Calculated properties

MoPt2 (space group I4/mmm) by MACE-MPA-0 (machine-learned potential) (remark: without LO-TO splitting) → highest zone-center phonon frequency 152 cm⁻¹
NiGaAm3S7 (space group P63) by r2SCAN meta-GGA → energy above hull 27 meV/atom, cohesive energy 4.42 eV/atom, density 6.98 g/cm³, formation energy with spin-orbit coupling -1.529 eV/atom
ZnTlAlSe₃Te (space group P1) by r2SCAN meta-GGA → lowest optical phonon at the zone centre (negative if imaginary) 56.27 cm⁻¹
film of cubic KHgF₃ (110) on hexagonal BN (0001) by r²SCAN+rVV10 with HSE06 band edges → valence offset (film less substrate) -0.70 eV, conduction offset (film less substrate) -4.05 eV
K₂MgCoH₆ (space group P3̄m1), at 7.5 GPa by PBEsol+DMFT → largest lasting moment of a d shell in the paramagnet 0.322 μB, largest instantaneous moment of a d shell 1.232 μB, mass enhancement of the quasiparticles 1.393
PbFCl-type PrOCl (space group P4/nmm) by r2SCAN meta-GGA → volume 19 Å³ per atom [observed: volume 18.63 Å³/atom (diffraction)]
GdCr₂Si₂ (space group I4/mmm) by PET-OMat-S (machine-learned potential) → volume 16 Å³ per atom
BaSr2(PO4)2 (space group R-3m), electrons by r²SCAN + SOC → Seebeck coefficient at 900 K (doping 1e+18 per cm³) -742 μV/K, Seebeck coefficient at 900 K (doping 1e+19 per cm³) -543 μV/K, Seebeck coefficient at 900 K (doping 1e+20 per cm³) -345 μV/K, Seebeck coefficient at 900 K (doping 1e+21 per cm³) -154 μV/K